Calculated properties

Task: estimate the DFT (r2SCAN) result for Gd2MnCo2 (No. 71) (remark: not the ground state).
Answer: incompressibility 73 GPa

Q: What does DFT (r2SCAN) give for hcp Mg (-3.6% uniaxial strain along [11-20])?
A: The average DOS within approximately ±0.2 eV of the Fermi level is 0.358 states/eV per atom, the average Fermi velocity is 9.505 10⁵ m/s, the direction-averaged Drude plasma frequency is 7.364 eV, the mean ρ0 × λ over crystal directions is 10.78 10⁻¹⁶ Ω m² and the tension-positive uniaxial stress is -2.213 GPa.

Q: What does r²SCAN+SOC give for KGaGeSe3 (No. 63)?
A: The valence-band spin splitting is 0.00 meV, the VB spin-splitting coefficient α is 0.00 eV Å, the conduction-band spin splitting is 0.00 meV and the SOC-induced spin-splitting parameter α (conduction band) is 0.00 eV Å.

Task: estimate the rVV10 result for Bi4As2S3 (No. 164).
Answer: CBM effective mass 0.09 m_0

Q: What does DFT (r2SCAN) give for Ba3YIrO6 (No. 167) (at 300 K)?
A: The intragrain lattice thermal conductivity along a for a grain size of 100 nm is 3.0 W/(m·K), the b-axis lattice thermal conductivity of a single 100 nm grain is 3.0 W/(m·K) and the c-axis lattice thermal conductivity of a single 100 nm grain is 6.1 W/(m·K).

Q: What does r²SCAN+rVV10 give for C16H12CdCl2N4O2 (No. 15)?
A: The average Bader charge of Cd is 1.24 e, the average Bader charge of C is 0.38 e, the average Bader charge of O is -1.24 e, the average Bader charge of N is -1.35 e, the average Bader charge of H is 0.17 e and the average Bader charge of Cl is -0.67 e.

Q: What does DFT-PBEsol give for tetragonal Ru2Ge3 (+3% biaxial strain in the (001) plane, other dimensions held)?
A: The E(ε) − E(0) is 34.96 meV per atom and the mean biaxial stress (tension positive) is 11.55 GPa.

Task: estimate the DFT (r2SCAN) result for La6MoO12 (No. 148).
Answer: average Bader charge of La 2.13 e, average Bader charge of Mo 2.87 e and average Bader charge of O -1.31 e

Q: What does DFT (r2SCAN) give for HfTi2C (No. 65) (remark: metallic, and in good metals electrons carry most of the heat)?
A: The Wiedemann–Franz estimate of the electron thermal conductivity in PBEsol at 300 K is 25 W/(m·K), the Pugh ratio (K/G) is 1.83, the compressional wave velocity is 5.63 km s⁻¹, the transverse wave speed cT is 3.17 km s⁻¹, the Debye-averaged speed of sound is 3.52 km s⁻¹, the T_Debye is 420 K and the glass limit of κ_lat is 1.1 W/(m·K).

Task: estimate the r²SCAN with HSE06 band edges result for a Ba self-interstitial (Ba_{i}) in BaSi2O5 (No. 62) (in the growth that favours it most) (remark: further charges may be stable).
Answer: defect formation energy ΔHD,q (q = +2, EF = EV) -5.21 eV

Task: estimate the DFT (r2SCAN) result for Cr2OTeBr2 (No. 59) (at 1 GPa).
Answer: average DOS within approximately ±0.4 eV of the Fermi level 0.416 states/eV per atom, spin polarization near the Fermi level 83.65 % and largest on-site spin moment 3.270 μ_B

Task: estimate the r²SCAN+SOC result for RhF3 (No. 167) (remark: The undoped crystal's own electrons and holes change the coefficient by 10 μV/K or more up to 10¹⁸ per cm³ at 900 K, and the second set's often at heavier doping and lower temperature too. Those values hang on the gap, and on giving electrons and holes the same relaxation time. r2SCAN usually makes a gap too narrow. HSE06 gives these bands a gap of 3.12 eV).
Answer: intrinsic Seebeck coefficient at 900 K -437 μV/K

Q: What does r²SCAN+U give for CoRuAsO6 (No. 163)?
A: The shear modulus is 78.1 GPa, the E-modulus is 201 GPa, the Poisson's ratio (μ) is 0.29, the ρ_calc is 5.89 g/cm^3, the K is 145 GPa and the universal anisotropy is 0.65.

Q: What does DFT (r2SCAN) give for ordered Ga0.2Al0.8P (No. 119)?
A: The polycrystalline transverse sound velocity is 4.434 km s⁻¹ and the Debye characteristic temperature from elastic data is 536.4 K.

Q: What does DFT (r2SCAN) give for LiRuO3 (No. 11)?
A: The enthalpy of formation is -1.40 eV/atom.

Task: estimate the DFT (r2SCAN) result for ThRe4P2 (Cmmm).
Answer: average interband dielectric loss factor ε″ over the 800–2500 nm band 15

Q: What does DFT (r2SCAN) give for Ca2IrGa3 (No. 194)?
A: The bare Drude plasma energy is 3.67 eV, the smallest eigenvalue of the unscreened plasma frequency tensor is 3.42 eV, the lowest plasmon energy is 14.23 eV, the absorptance averaged over the solar spectrum in the opaque limit is 47 %, the VLT (10 nm film) is 23 % and the hyperbolic bandwidth is 0.00 eV.

Q: What does PBEsol+DMFT give for a Zr3RuFe2(101) slab (No. 123) (6.0 Å film)?
A: The long-time d-shell moment in the paramagnet (maximum over sites) is 1.130 μ_B, the largest instantaneous d-shell magnetic moment is 2.015 μ_B and the effective mass enhancement is 1.736.

Task: estimate the DFT (r2SCAN) result for NbAu7 (No. 47).
Answer: ρ_calc 17.27 g/cm^3, cohesion energy 3.81 eV/atom and DOS at the Fermi level 0.424 per eV per atom

When AlPO4 (P3221) is measured, the electronic permittivity is 2.32 (in the basal plane, optical value quoted from Weber's handbook). When AlPO4 (berlinite, P3121) is measured, the refractive index is 1.524 (at 589 nm).
Task: estimate the DFT (r2SCAN) result for AlPO4 (No. 82).
Answer: electronic dielectric constant 2.09, vibrational part of the static dielectric constant 1.57, refractive index n 1.45, birefringence magnitude 0.003, normal-incidence reflectivity from ε∞ 0.033 and electronic dipole polarizability 5.88 Å³ per formula unit

Q: What does DFT (r2SCAN) give for TmH3 (No. 165)?
A: The ε″ (interband, 3 eV) is 6.8 and the ε″ (interband, 5 eV) is 6.6.

Task: estimate the r²SCAN+SOC result for Ga3Al2N4Sb (Cm) (remark: doubtful: it includes the strain energy of another functional's geometry).
Answer: enthalpy of formation -0.57 eV/atom

Task: estimate the DFT (r2SCAN) result for Mg2ZnSb2 (No. 156) (at 300 K).
Answer: wavenumber below which modes carry 50% of the heat in a polycrystal with 100 nm grains 47 cm-1 and wavenumber below which modes carry 90% of the heat in a polycrystal with 100 nm grains 94 cm-1

Q: What does r²SCAN shifted to the HSE06 gap give for LaZrSbO6 (No. 149)?
A: The no(589 nm) is 1.97 and the refractive index nc at 589 nm is 1.90.